Calculated properties

cubic Fe12 N4 Zn1 (space group Im-3, No. 204), double counting: fixed, kelvin: 600; PBEsol+DMFT at 600 K with a fixed double counting, paramagnetic; paramagnetic DMFT band gap: 0.0 eV; DMFT mass enhancement 1/Z: 4.6; Sommerfeld coefficient γ per formula unit from DMFT: 452.4 mJ/(mol K²); DMFT persistent local moment: 1.8 μB; instantaneous local moment from dynamical mean-field theory: 2.40 μB
cubic Co1 Rh2 Zn1 (space group Fm-3m, No. 225), double counting: fixed, kelvin: 1200; PBEsol+DMFT at 1200 K with a fixed double counting, paramagnetic; paramagnetic DMFT band gap: 0.0 eV; largest long-time local moment (z component, paramagnetic DMFT): 1.9 μB; max. local √⟨m_z²⟩ (DMFT): 2.12 μB
trigonal Ni1 S2 Ti1 (space group P-3m1, No. 164), double counting: fixed, kelvin: 600; PBEsol+DMFT at 600 K with a fixed double counting, paramagnetic; paramagnetic DMFT band gap: 0.0 eV; DMFT mass enhancement 1/Z: 1.6; Sommerfeld coefficient γ per formula unit from DMFT: 3.1 mJ/(mol K²); largest long-time local moment (z component, paramagnetic DMFT): 0.2 μB; max. local √⟨m_z²⟩ (DMFT): 1.57 μB
rhombohedral Al1 B2 Cr1 O6 (space group R-3, No. 148), u: 5.7, double counting: following, kelvin: 600; PBEsol+DMFT at 600 K with U = 5.7 eV, paramagnetic; paramagnetic DMFT band gap: 3.0 eV; largest long-time local moment (z component, paramagnetic DMFT): 3.0 μB; max. local √⟨m_z²⟩ (DMFT): 3.11 μB
rhombohedral Co3 Mn1 Sc2 (space group R-3m, No. 166), double counting: fixed, kelvin: 600; PBEsol+DMFT at 600 K with a fixed double counting, paramagnetic; paramagnetic DMFT band gap: 0.0 eV; largest long-time local moment (z component, paramagnetic DMFT): 2.5 μB; max. local √⟨m_z²⟩ (DMFT): 2.99 μB
rhombohedral Co4 In1 Ti2 Tl1 (space group R-3m, No. 166), double counting: fixed, kelvin: 600; PBEsol+DMFT at 600 K with a fixed double counting, paramagnetic; paramagnetic DMFT band gap: 0.0 eV; DMFT mass enhancement 1/Z: 2.0; Sommerfeld coefficient γ per formula unit from DMFT: 62.0 mJ/(mol K²); largest long-time local moment (z component, paramagnetic DMFT): 0.5 μB; max. local √⟨m_z²⟩ (DMFT): 1.60 μB
trigonal Br1 Co1 I1 (space group P3m1, No. 156), double counting: following, kelvin: 600; PBEsol+DMFT at 600 K with no U on the anions, paramagnetic; paramagnetic DMFT band gap: 2.7 eV; largest long-time local moment (z component, paramagnetic DMFT): 2.9 μB; max. local √⟨m_z²⟩ (DMFT): 2.88 μB
Cs2Ti2Sb2O (space group C2/m), double counting: fixed, kelvin: 600; PBEsol+DMFT at 600 K with a fixed double counting, paramagnetic; paramagnetic DMFT band gap: 0.0 eV; DMFT mass enhancement 1/Z: 2.0; Sommerfeld coefficient γ per formula unit from DMFT: 46.7 mJ/(mol K²); largest long-time local moment (z component, paramagnetic DMFT): 0.7 μB; max. local √⟨m_z²⟩ (DMFT): 1.62 μB
tetragonal Ca2 Fe1 P3 Pt7 (space group I-4m2, No. 119), double counting: fixed, kelvin: 600; PBEsol+DMFT at 600 K with a fixed double counting, paramagnetic; paramagnetic DMFT band gap: 0.0 eV; largest long-time local moment (z component, paramagnetic DMFT): 2.9 μB; max. local √⟨m_z²⟩ (DMFT): 3.03 μB
NbMnBe (space group P-62m); PBEsol+DMFT at 600 K with a fixed double counting, paramagnetic; paramagnetic DMFT band gap: 0.0 eV; DMFT mass enhancement 1/Z: 2.0; Sommerfeld coefficient γ per formula unit from DMFT: 23.0 mJ/(mol K²); max. local √⟨m_z²⟩ (DMFT): 2.30 μB; largest long-time local moment (z component, paramagnetic DMFT): 1.2 μB
α″-Fe8N, double counting: fixed, kelvin: 600; PBEsol+DMFT at 600 K with a fixed double counting, paramagnetic; paramagnetic DMFT band gap: 0.0 eV; largest long-time local moment (z component, paramagnetic DMFT): 2.4 μB; max. local √⟨m_z²⟩ (DMFT): 2.72 μB
CuCdPd2O4 (space group P42/mmc), double counting: following, kelvin: 600; PBEsol+DMFT at 600 K, paramagnetic; paramagnetic DMFT band gap: 0.2 eV; largest long-time local moment (z component, paramagnetic DMFT): 0.8 μB; max. local √⟨m_z²⟩ (DMFT): 0.96 μB
monoclinic K3 Ni1 O3 (space group C2/m, No. 12), double counting: following, kelvin: 600; PBEsol+DMFT at 600 K with no U on the anions, paramagnetic; paramagnetic DMFT band gap: 0.6 eV; largest long-time local moment (z component, paramagnetic DMFT): 2.1 μB; max. local √⟨m_z²⟩ (DMFT): 2.21 μB
tetragonal Ni2 Rb1 Se2 (space group I4/mmm, No. 139), double counting: fixed, kelvin: 600; PBEsol+DMFT at 600 K with a fixed double counting, paramagnetic; paramagnetic DMFT band gap: 0.0 eV; DMFT mass enhancement 1/Z: 1.9; Sommerfeld coefficient γ per formula unit from DMFT: 29.1 mJ/(mol K²); largest long-time local moment (z component, paramagnetic DMFT): 0.4 μB; max. local √⟨m_z²⟩ (DMFT): 1.07 μB; vs lab value: Ni2 Rb1 Se2 (I4/mmm): band gap = 0 eV (metallic, no gap)
triclinic Li1 S6 V3 (space group P-1, No. 2), u: 5.1, double counting: fixed, kelvin: 600; PBEsol+DMFT at 600 K with U = 5.1 eV and a fixed double counting, paramagnetic; paramagnetic DMFT band gap: 0.0 eV; DMFT mass enhancement 1/Z: 1.8; Sommerfeld coefficient γ per formula unit from DMFT: 46.8 mJ/(mol K²); largest long-time local moment (z component, paramagnetic DMFT): 0.8 μB; max. local √⟨m_z²⟩ (DMFT): 1.95 μB
orthorhombic B1 Fe1 W1 (space group Pnma, No. 62), double counting: fixed, kelvin: 600; PBEsol+DMFT at 600 K with a fixed double counting, paramagnetic; paramagnetic DMFT band gap: 0.0 eV; DMFT mass enhancement 1/Z: 2.1; Sommerfeld coefficient γ per formula unit from DMFT: 17.1 mJ/(mol K²); largest long-time local moment (z component, paramagnetic DMFT): 0.8 μB; max. local √⟨m_z²⟩ (DMFT): 1.89 μB
ZrCuSiAs-type LaMnAsO (space group P4/nmm), double counting: following, kelvin: 600; PBEsol+DMFT at 600 K, paramagnetic; paramagnetic DMFT band gap: 0.9 eV; largest long-time local moment (z component, paramagnetic DMFT): 4.5 μB; max. local √⟨m_z²⟩ (DMFT): 4.56 μB; vs lab value: LaMnAsO (P4/nmm): band gap = 1.0 eV (approximate)
Ni7O8 (space group Fm-3m), u: 6.0, double counting: fixed, kelvin: 1200; PBEsol+DMFT at 1200 K with U = 6 eV and a fixed double counting, paramagnetic; paramagnetic DMFT band gap: 0.4 eV; largest long-time local moment (z component, paramagnetic DMFT): 1.8 μB; max. local √⟨m_z²⟩ (DMFT): 1.82 μB
cubic Fe3 Zn1 (space group Pm-3m, No. 221), double counting: fixed, kelvin: 600; PBEsol+DMFT at 600 K with a fixed double counting, paramagnetic; paramagnetic DMFT band gap: 0.0 eV; largest long-time local moment (z component, paramagnetic DMFT): 1.8 μB; max. local √⟨m_z²⟩ (DMFT): 2.35 μB
trigonal Cl7 Cr3 Se1 (space group P3m1, No. 156), u: 7.0, double counting: following, kelvin: 600; PBEsol+DMFT at 600 K with U = 7 eV, paramagnetic; paramagnetic DMFT band gap: 1.7 eV; largest long-time local moment (z component, paramagnetic DMFT): 3.1 μB; max. local √⟨m_z²⟩ (DMFT): 3.32 μB
NaCo3Ru4O12 (space group Im-3), double counting: fixed, kelvin: 600; PBEsol+DMFT at 600 K with a fixed double counting, paramagnetic; paramagnetic DMFT band gap: 0.0 eV; largest long-time local moment (z component, paramagnetic DMFT): 2.3 μB; max. local √⟨m_z²⟩ (DMFT): 2.43 μB
rhombohedral Co3 Cu2 Mg1 O8 (space group R-3m, No. 166), double counting: following, kelvin: 1200; PBEsol+DMFT at 1200 K, paramagnetic; paramagnetic DMFT band gap: 0.0 eV; DMFT mass enhancement 1/Z: 1.6; Sommerfeld coefficient γ per formula unit from DMFT: 57.3 mJ/(mol K²); largest long-time local moment (z component, paramagnetic DMFT): 0.9 μB; max. local √⟨m_z²⟩ (DMFT): 1.23 μB
tetragonal K1 Ni2 Te2 (space group I4/mmm, No. 139), double counting: fixed, kelvin: 600; PBEsol+DMFT at 600 K with a fixed double counting, paramagnetic; paramagnetic DMFT band gap: 0.0 eV; DMFT mass enhancement 1/Z: 1.8; Sommerfeld coefficient γ per formula unit from DMFT: 24.5 mJ/(mol K²); largest long-time local moment (z component, paramagnetic DMFT): 0.3 μB; max. local √⟨m_z²⟩ (DMFT): 1.02 μB
monoclinic Ag1 As2 O6 (space group C2/m, No. 12), double counting: following, kelvin: 600; PBEsol+DMFT at 600 K with no U on the anions, paramagnetic; paramagnetic DMFT band gap: 0.0 eV; DMFT mass enhancement 1/Z: 1.1; Sommerfeld coefficient γ per formula unit from DMFT: 9.8 mJ/(mol K²); largest long-time local moment (z component, paramagnetic DMFT): 0.1 μB; max. local √⟨m_z²⟩ (DMFT): 0.49 μB
hexagonal Co3 Lu1 Ni2 (space group P6/mmm, No. 191), double counting: fixed, kelvin: 600; PBEsol+DMFT at 600 K with a fixed double counting, paramagnetic; paramagnetic DMFT band gap: 0.0 eV; DMFT mass enhancement 1/Z: 2.1; Sommerfeld coefficient γ per formula unit from DMFT: 75.9 mJ/(mol K²); largest long-time local moment (z component, paramagnetic DMFT): 0.7 μB; max. local √⟨m_z²⟩ (DMFT): 1.58 μB
tetragonal Co1 Ni1 (space group P4/nmm, No. 129), double counting: fixed, kelvin: 600; PBEsol+DMFT at 600 K with a fixed double counting, paramagnetic; paramagnetic DMFT band gap: 0.0 eV; DMFT mass enhancement 1/Z: 2.3; Sommerfeld coefficient γ per formula unit from DMFT: 37.4 mJ/(mol K²); largest long-time local moment (z component, paramagnetic DMFT): 1.0 μB; max. local √⟨m_z²⟩ (DMFT): 1.69 μB
orthorhombic F6 Fe1 K1 Ni1 (space group Pmmm, No. 47), double counting: following, kelvin: 600; PBEsol+DMFT at 600 K, paramagnetic; paramagnetic DMFT band gap: 6.4 eV; largest long-time local moment (z component, paramagnetic DMFT): 4.8 μB; max. local √⟨m_z²⟩ (DMFT): 4.85 μB
PtRhO4 (space group I41md), double counting: following, kelvin: 600; PBEsol+DMFT at 600 K, paramagnetic; paramagnetic DMFT band gap: 0.0 eV; DMFT mass enhancement 1/Z: 1.1; Sommerfeld coefficient γ per formula unit from DMFT: 12.6 mJ/(mol K²); largest long-time local moment (z component, paramagnetic DMFT): 0.2 μB; max. local √⟨m_z²⟩ (DMFT): 1.25 μB
tetragonal Al1 Ba2 Cu1 Mn2 P4 (space group P-4m2, No. 115), double counting: following, kelvin: 600; PBEsol+DMFT at 600 K, paramagnetic; paramagnetic DMFT band gap: 0.0 eV; largest long-time local moment (z component, paramagnetic DMFT): 4.3 μB; max. local √⟨m_z²⟩ (DMFT): 4.39 μB
cubic Cu2 Mn1 Zn1 (space group Fm-3m, No. 225), double counting: fixed, kelvin: 600; PBEsol+DMFT at 600 K with a fixed double counting, paramagnetic; paramagnetic DMFT band gap: 0.0 eV; largest long-time local moment (z component, paramagnetic DMFT): 3.4 μB; max. local √⟨m_z²⟩ (DMFT): 3.53 μB
Ti3SnH2 (space group P42/mmc), double counting: fixed, kelvin: 600; PBEsol+DMFT at 600 K with a fixed double counting, paramagnetic; paramagnetic DMFT band gap: 0.0 eV; DMFT mass enhancement 1/Z: 1.4; Sommerfeld coefficient γ per formula unit from DMFT: 18.8 mJ/(mol K²); largest long-time local moment (z component, paramagnetic DMFT): 0.3 μB; max. local √⟨m_z²⟩ (DMFT): 1.67 μB
NaTlMnO4 (space group P-3m1), j: 0.38, double counting: following, kelvin: 600; PBEsol+DMFT at 600 K with J = 0.38 eV, paramagnetic; paramagnetic DMFT band gap: 0.0 eV; DMFT mass enhancement 1/Z: 1.7; Sommerfeld coefficient γ per formula unit from DMFT: 38.4 mJ/(mol K²); largest long-time local moment (z component, paramagnetic DMFT): 0.7 μB; max. local √⟨m_z²⟩ (DMFT): 1.77 μB